Simulation summary

Formula & Symmetry & experiment & Theory & Debye temperature [K] \\
\hline
KF & Fm-3m & Debye temperature = 335 K (from measurements near half the Debye temperature) & r²SCAN0 & 337 \\
α-NbO$_2$ & - & Debye temperature = 597 K (from elastic constants, from low-temperature ultrasonic elastic constants) & HSE06 hybrid DFT & 602 \\
Ba2Cu3O4Cl2 & I4/mmm & - & HSE06 hybrid DFT & 303 \\